* CsMoO8P2 (P21/c): r2SCAN+U C44 27.0 GPa, C55 27.2 GPa, C66 24.6 GPa, C15 0.7 GPa, C25 1.9 GPa, C35 -1.1 GPa
* PaLaO4 (I41/amd): HSE06 theoretical minimum direct band gap 4.65 eV, theoretical band gap in the presence of spin-orbit coupling 4.56 eV, theoretical density 8.68 g/cm³, formation energy ΔEcp relative to the most competing phases 39 meV/atom
* PtS2 (P-3m1), temperature: 300: Boltzmann equation in r2SCAN+rVV10 (remark: relaxed again to a c axis 8% longer than its try's) directionally averaged lattice thermal conductivity κL at room temperature from the r2SCAN phonon BTE 86.25 W m-1 K-1, worst-direction phonon thermal conductivity kph at room temperature (Boltzmann transport, r2SCAN) 4.51 W m-1 K-1, ratio of κL in the most conductive direction to that in the least conductive at room temperature (Boltzmann transport, r²SCAN) 28.21, average phonon linewidth-to-frequency ratio at room temperature from the Boltzmann transport equation with r2SCAN 0.27 %, proportion of κL due to wave-like phonon tunnelling at room temperature (Boltzmann equation, r2SCAN) 0.09 %; vs observed: PtS2 (P-3m1): thermal conductivity = 85.6 W/(m K) (film, 4 nm, in the basal plane, 295 K, optothermal Raman)
* Th3B2C3 (P2/m): r²SCAN formation enthalpy -0.54 eV per atom
* C12H8O4 (P-1): r2SCAN+rVV10 shifted to the HSE06 gap long-wavelength refractive index 1.93, high-frequency dielectric constant 3.73, refractive index n (λ = 589 nm) 2.05, double refraction at long wavelengths 0.733, birefringence at a wavelength of 589 nm 0.906, Abbe number (νd) 9.1
* InHg2CuS4 (Pmn21), Li_Hg center: HSE06 acceptor ionization energy (0/-1) 0.03 eV, (0/-1) level's depth below the conduction band minimum 0.69 eV
* PtNi9Ti2 (P4/mmm): r²SCAN Re(ε) at 633 nm -0.35, ε″(633 nm) 31
* Li4Cu3O6 (Cm): r²SCAN copper 3d density of states at the Fermi energy per eV per copper atom 0.28, oxygen 2p density of states at the Fermi energy per eV per oxygen atom 0.20
* PbMnTeO6(11-20) (P312), 10.2 Å slab: HSE06 (remark: not the ground state) maximum spin magnetic moment on a single atom 2.720 μB
* Rb2Cs4SbAs (P-6m2): r2SCAN+rVV10 density of states effective mass for electrons 0.20 m_0, Nc at room temperature 2.2e+18 cm⁻³, energy separation between the two lowest conduction bands 1.55 eV, hole effective mass mp* 1.9 m_0, density-of-states mass md* for holes 3.5 m_0, effective valence band density of states (300 K) 1.6e+20 cm⁻³
* BiB2O5H (P31): r²SCAN lattice vibrational free energy at 50 K 127 meV/atom, lattice vibrational free energy at 100 K 126 meV/atom, lattice vibrational free energy at 200 K 119 meV/atom, lattice vibrational free energy at 298 K 107 meV/atom, lattice vibrational free energy at 600 K 44 meV/atom, lattice vibrational free energy at 1000 K -87 meV/atom
* PtNi8Si3 (P-1), intermediate pair configuration: PBEsol density of states within about 0.4 eV of the Fermi energy 0.710 states/eV per atom
* Ca2AsPO7 (Cm), electrons: HSE06+SOC thermopower S with 1e+18 carriers/cm³ at room temperature -416 uV/K, thermopower S with 1e+19 carriers/cm³ at room temperature -225 uV/K, thermopower S with 1e+20 carriers/cm³ at room temperature -75 uV/K
* K4(H6TeO6)(P4O12)·2H2O (C2/c), (11-2) surface, ending in H (out of H2O3) over O (out of K2HO2), O, H, K2HO (out of K2HO2), KO2P, HO3 (out of H2O3) and P: r²SCAN displacement of surface hydrogen atoms away from the middle of the slab -0.07 angstrom
* wurtzite-stannite HgCu2SiS4: r²SCAN max. longitudinal piezo coefficient e 0.44 C/m², max. longitudinal piezo coefficient d 5.0 pC/N, maximum shear piezoelectric coefficient d 13.0 pC/N, abs(dh) 0.8 pC/N, highest longitudinal piezoelectric coefficient g 41.6 mV m/N, max. thickness-mode k² 1.1 %
* CuC2N2O2 (P-1): optB86b-vdW+SOC (remark: not the ground state) maximum spin magnetic moment on a single atom 0.049 μB